Computed values

[PET-MAD, quasi-harmonic to first order, at constant pressure (on a structure that the potential relaxed and DFT didn't)] Ca2LaAlO5 (P4mm): constant-pressure heat capacity at room temperature from a machine-learning potential = 183.6 J/(mol K)
[PET-OMAD-S (machine-learned potential)] ThCr2Si2-type SrCo2Si2: wavenumber of the lowest-lying optical phonon at the Brillouin zone centre (negative if imaginary) = 163.3 1/cm, linear CTE α_avg (300 K) = 10.49 ppm/°C, thermodynamic Grüneisen parameter γ_th at room temperature = 1.104, heat capacity at room temperature under constant pressure = 110.40 J/(mol K), entropy S at T = 298.15 K = 125.45 J/(mol K)
[PBEsol, quasi-harmonic to first order, at constant pressure, with the electrons' part, if any] ZnAu2RhO4 (P2/m): heat capacity at constant pressure at 300 K by PBEsol = 163.2 J/(mol K)
[PBEsol, quasi-harmonic to first order, at constant pressure, with the electrons' part, if any] AuCu3-type YTl3: heat capacity at constant pressure at 300 K by PBEsol = 103.6 J/(mol K)
[a learned potential, quasi-harmonic to first order, at constant pressure, on a structure that the potential relaxed and DFT didn't] Zr5NiSb3 (P63/mcm): constant-pressure heat capacity at room temperature from a machine-learning potential = 216.9 J/(mol K)
[PET-MAD, harmonic (on a structure that the potential relaxed and DFT didn't)] rock-salt CdTe (Fm-3m), element: Te: upper-to-lower edge frequency ratio of the lowest phonon band gap (machine-learning potential, 1 if no gap) = 1, MLIP zero-point energy E_ZPE = 13.9 meV/atom, vibrational entropy at 298 K from a machine-learning potential = 105.2 J/(mol K), constant-volume heat capacity C_V at 298 K (MLIP, harmonic approximation) = 49.2 J/(mol K), Te-projected average phonon frequency ⟨ω⟩ (ML potential) = 81 1/cm, √⟨u²⟩ per Cartesian direction for Te at T = 298 K (machine-learned force field) = 0.128 Å; vs lab value: Cd0.5Te0.5 (alloy, F-43m): standard entropy 47.49 J/(mol K) (298 K, handbook value); CdTe (F-43m): heat capacity 50.4 J/(mol K) (300 K)
[DFT-PBEsol] rock-salt ZrC (Fm-3m), at 12 GPa: linear CTE α_avg (300 K) = 4.166 ppm/°C, thermodynamic Grüneisen parameter γ_th at room temperature = 1.427, heat capacity at room temperature under constant pressure = 36.56 J/(mol K), entropy S at T = 298.15 K = 30.50 J/(mol K); vs lab value: ZrC (Fm-3m) at ambient pressure: linear thermal expansion coefficient 6.6 10⁻⁶/K (ceramic, mean up to this temperature), heat capacity 38 J/(mol K), standard entropy 7.96 cal/(mol K) (single crystal, 298.15 K)
[PET-OMAD-S (machine-learned potential)] Sc4Bi3Sb (Pm-3m): linear CTE α_avg (300 K) = 14.45 ppm/°C, thermodynamic Grüneisen parameter γ_th at room temperature = 1.778, heat capacity at room temperature under constant pressure = 195.84 J/(mol K), entropy S at T = 298.15 K = 312.16 J/(mol K)
[PET-OMat, quasi-harmonic to first order, at constant pressure (on a structure that the potential relaxed and DFT didn't)] YbCuAs (P63/mmc): constant-pressure heat capacity at room temperature from a machine-learning potential = 71.4 J/(mol K)
[DFT-PBEsol] YGa2 (P6/mmm): wavenumber of the lowest-lying optical phonon at the Brillouin zone centre (negative if imaginary) = 44.28 1/cm, linear CTE α_avg (300 K) = 12.95 ppm/°C, α_⊥c(300 K) = 11.62 ppm/°C, c-axis coefficient of thermal expansion (CTE) at room temperature = 15.62 ppm/°C, thermodynamic Grüneisen parameter γ_th at room temperature = 1.509, heat capacity at room temperature under constant pressure = 73.35 J/(mol K)
[DFT-PBEsol] AlB2-type TiB2 (P6/mmm): linear CTE α_avg (300 K) = 4.647 ppm/°C, thermodynamic Grüneisen parameter γ_th at room temperature = 1.279, heat capacity at room temperature under constant pressure = 43.65 J/(mol K), entropy S at T = 298.15 K = 26.892 J/(mol K); vs lab value: linear thermal expansion coefficient 8.1 10⁻⁶/K (298 to 1573 K), heat capacity 45.24 J/(mol K) (303.15 K), standard entropy 28.49 J/(mol K) (AlB2 type, 298 K)
[r²SCAN+U, harmonic] Li3CoO2(O2)2 (R-3m): ω_upper/ω_lower of the lowest-lying phonon gap (r2SCAN+U, 1 if none) = 1.6, E_ZPE (r²SCAN+U) = 75.3 meV/atom, vibrational contribution to the entropy at T = 298 K from r2SCAN with a Hubbard U correction = 158 J/(mol K), C_V at 298 K (harmonic, r²SCAN+U) = 183 J/(mol K)
[DFT-PBEsol] fcc calcium (Ca): linear CTE α_avg (300 K) = 20.12 ppm/°C, thermodynamic Grüneisen parameter γ_th at room temperature = 1.055, heat capacity at room temperature under constant pressure = 25.60 J/(mol K), entropy S at T = 298.15 K = 42.20 J/(mol K); vs lab value: linear thermal expansion coefficient 22 10⁻⁶/K (fcc, 298 K), Grüneisen parameter 1.2, heat capacity 25.9 J/(mol K) (298.15 K, evaluated compilation), standard entropy 41.588 J/(mol K) (alpha, fcc, 298.15 K)
[DFT-PBEsol] LiAg2Al (Fm-3m): wavenumber of the lowest-lying optical phonon at the Brillouin zone centre (negative if imaginary) = 106.3 1/cm, linear CTE α_avg (300 K) = 19.00 ppm/°C, thermodynamic Grüneisen parameter γ_th at room temperature = 1.971, heat capacity at room temperature under constant pressure = 94.64 J/(mol K), entropy S at T = 298.15 K = 132.52 J/(mol K)
[DFT-PBEsol] rock-salt titanium nitride (TiN), 5 GPa: linear CTE α_avg (300 K) = 6.053 ppm/°C, thermodynamic Grüneisen parameter γ_th at room temperature = 1.778, heat capacity at room temperature under constant pressure = 36.70 J/(mol K), entropy S at T = 298.15 K = 28.78 J/(mol K); vs lab value: TiN (Fm-3m) at ambient pressure: linear thermal expansion coefficient 9.4 10⁻⁶/K (mean coefficient), heat capacity 8.86 cal/(mol K) (298.15 K, low-temperature calorimetry); TiN (osbornite, Fm-3m) at ambient pressure: standard entropy 30.24 J/(mol K) (298 K)
[a learned potential, quasi-harmonic to first order, at constant pressure, on a structure that the potential relaxed and DFT didn't] Li4Y3Pd4Sb4 (P-43m): constant-pressure heat capacity at room temperature from a machine-learning potential = 352 J/(mol K)